Computed values

Nb6MoPd in Cmmm, at 12 GPa by GGA-PBEsol => cell volume per atom 15.9 Å^3/atom
Nb2O5 in P4_2/m, No. 84 by r²SCAN => cell volume per atom 13.6 Å^3/atom; vs experiment: Nb2O5 (C2/c): volume = 11.91 Å³/atom (diffraction)